{"formula": "trigonal TaMoSi2C4", "sg": "P3m1, no. 156", "xc": "MACE-MPA-0 (machine-learned potential)", "formation energy per atom [eV atom⁻¹]": 0.1}
{"formula": "NbS3", "sg": "P21/c", "case": "As on S's site, site 4e at 0.13 0.07 0.92", "xc": "DD-RSH-CAM", "charge-state transition level (+/0) referenced to the VBM [eV]": 0.50, "charge-state transition level (+/0) under the CBM [eV]": 0.62, "charge-state transition level (0/-) referenced to the VBM [eV]": 0.99, "charge-state transition level (0/-) under the CBM [eV]": 0.13}
{"formula": "orthorhombic LaCm3O4Cl4", "sg": "Amm2, no. 38", "xc": "DFT-r2SCAN", "hole effective mass along a [m0]": 3.5, "effective mass of holes in the b direction [m0]": 18}
{"formula": "cubic Ba3Pd4Au4", "sg": "I-43m, no. 217", "xc": "DFT-r2SCAN", "Vzz at the Ba nucleus [×10²¹ V/m²]": -13.5, "η of the EFG at Ba": 0.00, "Ba quadrupolar coupling magnitude [MHz]": 76.9, "highest ν_NQR(Ba) [MHz]": 38.4, "Vzz at the Pd nucleus [×10²¹ V/m²]": -8.56, "η of the EFG at Pd": 0.00}
{"formula": "rhombohedral InAlPAs", "sg": "R3m, no. 160", "case": "+3% (0001) biaxial strain", "xc": "DFT-PBEsol", "E(ε) − E(0) [meV per atom]": 18.63, "half-trace of the in-plane stress tensor (compression negative) [GPa]": 4.032}
{"formula": "orthorhombic BaFeN3", "sg": "Cmcm, no. 63", "xc": "DFT-r2SCAN", "hole effective mass along a [m0]": 1.9, "hole effective mass along [001] [m0]": 2.1, "effective mass of holes in the b direction [m0]": 23}
{"formula": "HfNi4Al3", "sg": "R-3m", "case": "Zn substituting for Al (8-fold site), 1 in 12", "xc": "DFT-r2SCAN", "lattice parameter along the a axis [angstrom]": 4.157, "lattice constant c [angstrom]": 20.57, "⟨dNN⟩ (dopant site, 8-fold coordination) [angstrom]": 2.547, "volume change per atom [%]": -0.039}
{"formula": "tetragonal K3NaSn3Se8", "sg": "P4/nbm, no. 125", "xc": "DFT-HSE06", "calculated smallest valence-to-conduction band separation at the same k-point [eV]": 2.40, "calculated energy gap including spin-orbit interaction [eV]": 2.29, "calculated smallest same-k valence-to-conduction gap with SOC [eV]": 2.29, "measured": "K3NaSn3Se8 (tetragonal): band gap 2.2 eV"}
{"formula": "monoclinic K2SnPbF6", "sg": "Pm, no. 6", "xc": "DFT-r2SCAN", "static dielectric constant κ": 12}
{"formula": "BaEuCu2Sb2", "sg": "P-3m1", "xc": "r2SCAN+rVV10", "volume [Å³/atom]": 26}
{"formula": "NaCuO2", "sg": "C2/m", "case": "at 300 K", "xc": "DFT-r2SCAN", "median phonon mean free path for heat conduction [nm]": 26, "median speed of heat-carrying phonons [km/s]": 4.1, "median lifetime of heat-carrying phonons [ps]": 5.1}
{"formula": "tetragonal SrAu2ZnSi", "sg": "I-4m2, no. 119", "xc": "DFT-r2SCAN", "volume [Å³/atom]": 21}
{"formula": "rhombohedral lead hafnium oxide (PbHfO3)", "sg": "R3c, no. 161", "xc": "DFT-HSE06", "calculated smallest valence-to-conduction band separation at the same k-point [eV]": 4.08, "measured": "PbHfO3 (perovskite, Pbam): band gap 3.4 eV (optical measurement)"}
{"formula": "InP/InAs0.6875P0.3125, pseudomorphic on AlP0.3125Sb0.6875(001)", "xc": "HSE06+SOC", "conduction band offset Ec(second layer) − Ec(first layer) [eV]": -0.326, "valence band offset Ev(first layer) − Ev(second layer) [eV]": -0.334, "calculated band gap Eg of the first layer [eV]": 1.278, "calculated band gap Eg of the second layer [eV]": 0.619}
{"formula": "orthorhombic SrAgScTe3", "sg": "Cmcm, no. 63", "xc": "r2SCAN+rVV10", "hole effective mass along a [m0]": 0.19, "hole effective mass along [001] [m0]": 0.67, "effective mass of holes in the b direction [m0]": 1.0}
{"formula": "B3 magnesium selenide", "case": "hole transport", "xc": "r2SCAN+SOC", "thermopower S with 1e+18 carriers/cm³ at 900 K [uV/K]": 785, "thermopower S with 1e+19 carriers/cm³ at 900 K [uV/K]": 587, "thermopower S with 1e+20 carriers/cm³ at 900 K [uV/K]": 391, "thermopower S with 1e+21 carriers/cm³ at 900 K [uV/K]": 210}
{"formula": "monoclinic Na2CaNpO4", "sg": "P2/m, no. 10", "case": "Mössbauer hyperfine parameters of 237Np", "xc": "DFT-r2SCAN", "δIS (Np, rel. to NpAl2) [mm/s]": -8}
{"formula": "monoclinic K3Y2ScO6", "sg": "C2/m, no. 12", "xc": "r2SCAN shifted to the HSE06 gap", "zero-frequency electronic refractive index": 1.81, "electronic contribution to the dielectric constant": 3.29, "RI at 589 nm": 1.84, "Δn (long-wavelength limit)": 0.070, "optical birefringence at 589 nm": 0.075, "Abbe value": 42}
{"formula": "MoSe4Cl", "sg": "P-1", "xc": "r2SCAN+rVV10", "Vzz at the Mo nucleus [×10²¹ V/m²]": 2.43, "η of the EFG at Mo": 0.78, "Mo quadrupolar coupling magnitude [MHz]": 1.29, "highest ν_NQR(Mo) [MHz]": 0.355, "Vzz at the Cl nucleus [×10²¹ V/m²]": 14.1, "η of the EFG at Cl": 0.26}
{"formula": "trigonal Mg2Zn4SeTe5", "sg": "P3m1, no. 156", "xc": "DFT-r2SCAN", "formation energy per atom [eV atom⁻¹]": -0.7}
{"formula": "monoclinic CuGeSiP3", "sg": "Cm, no. 8", "xc": "DFT-r2SCAN", "average phonon wavenumber [1/cm]": 275, "ΘD from the first moment of the phonon DOS [K]": 527, "widest phononic band gap [1/cm]": 41, "zero-point energy correction [meV per atom]": 51.1, "specific heat at constant volume at 298 K [J/(g K)]": 0.493}
{"formula": "BaAu2ZnSn", "sg": "I-4m2", "xc": "DFT-r2SCAN", "dNN(Au–Sn) [angstrom]": 2.73, "dNN(Au–Zn) [angstrom]": 2.73, "dNN(Ba–Au) [angstrom]": 3.58}
{"formula": "tetragonal Sr5Ga2Bi", "sg": "I4/mcm, no. 140", "xc": "DFT-r2SCAN", "total spin moment (SOC included) [μB per formula unit]": 2.24}
{"formula": "tetragonal Ca2NiGa3Al4", "sg": "P-4m2, no. 115", "xc": "DFT-HSE06", "lowest zone-center optical phonon frequency (negative if imaginary) [1/cm]": 36.31}
{"formula": "tetragonal ZnBeTe2", "sg": "I-42d, no. 122", "xc": "r2SCAN+rVV10", "Zn root mean square displacement (1D RMSD) at 298 K [angstrom]": 0.110, "Be root mean square displacement (1D RMSD) at 298 K [angstrom]": 0.106, "Te root mean square displacement (1D RMSD) at 298 K [angstrom]": 0.091}
{"formula": "MgGa2SnAs4", "sg": "I-42m", "case": "Mg vacancy, in the growth that favours it most", "xc": "r2SCAN+rVV10 with HSE06 band edges", "defect formation energy at the valence band maximum (q = +4) [eV]": 2.15, "defect formation energy at the valence band maximum (q = +3) [eV]": 2.02, "defect formation energy at the valence band maximum (q = +2) [eV]": 1.55, "defect formation energy at the valence band maximum (q = +1) [eV]": 2.18, "defect formation energy at the valence band maximum (q = -1) [eV]": 2.52, "defect formation energy at the valence band maximum (q = -2) [eV]": 2.86}
{"formula": "tetragonal Ga4NPSbAs", "sg": "I-4, no. 82", "xc": "DFT-PBEsol", "remark": "doubtful", "static dielectric constant κ": 18}
{"formula": "Lu2Ta5V3Fe20", "sg": "I-4m2", "xc": "DFT-PBEsol", "G-modulus [GPa]": 90, "Young's modulus (Y) [GPa]": 225}
{"formula": "alpha-quartz SiO2", "sg": "P3221", "case": "C on O's site next to Hf on Si's site", "xc": "PBE0", "remark": "C_O–Hf_Si(+4) can rearrange into a lower defect; C_O–Hf_Si(+4) has rearranged away from the named sites; C_O–Hf_Si(+4) may not be converged; C_O–Hf_Si(+3) has rearranged away from the named sites; C_O–Hf_Si(+3) may not be converged; the host may rearrange around C_O–Hf_Si(+3); the host may rearrange around C_O–Hf_Si(+4)", "charge-state transition level (4+/3+) referenced to the VBM [eV]": 0.80}
{"formula": "monoclinic C3H2F3N3S", "sg": "P21/c, no. 14", "xc": "r2SCAN+rVV10", "electron effective mass me* along the b direction [m0]": 10, "effective electron mass at 16° to the ab-plane normal [m0]": 16, "effective mass of electrons at an angle of 16° to the crystallographic a axis [m0]": 16}
{"formula": "orthorhombic Ga3AlP2Sb2", "sg": "Cmm2, no. 35", "case": "+4.5% axial strain along [001] at fixed cross-section", "xc": "B3LYP", "lowest zone-center optical phonon frequency (negative if imaginary) [1/cm]": 79.39}
{"formula": "hexagonal germanium monoselenide", "xc": "HSE06+SOC", "undoped thermopower S at room temperature with relaxation time inversely proportional to the DOS [uV/K]": 76, "undoped thermopower S at 600 K with relaxation time inversely proportional to the DOS [uV/K]": 88, "undoped thermopower S at 900 K with relaxation time inversely proportional to the DOS [uV/K]": 90}